Experimental results

compound, source, volume of the unit cell [Å³]
"UAu2Si2 (I4/mmm, Z = 2, single crystal, 295 K, single-crystal X-ray diffraction)", experimental, 183
"CsUCrH3O8 (P21/c, 56 atoms per cell, 296 K, diffraction)", experimental, 843.8
"ScPdGe (hexagonal ZrNiAl type, P-62m, Z = 3, 300 K, powder X-ray diffraction)", experimental, 153.5
"Sc2W3O12 (Pbcn, 68 atoms per cell, 350 K, diffraction)", experimental, 1234
"SrCoO3 (2H-BaNiO3 type, P63/mmc, 10 atoms per cell)", experimental, 109.5
"KH6C6SIO4 (P21/c, 76 atoms per cell, 296 K, diffraction)", experimental, 1028
"C10H5Ag2N3O4 (Cc, 96 atoms per cell, 298 K, diffraction)", experimental, 1086
"RbNb3CuCl9 (P-1, Z = 2, diffraction)", experimental, 640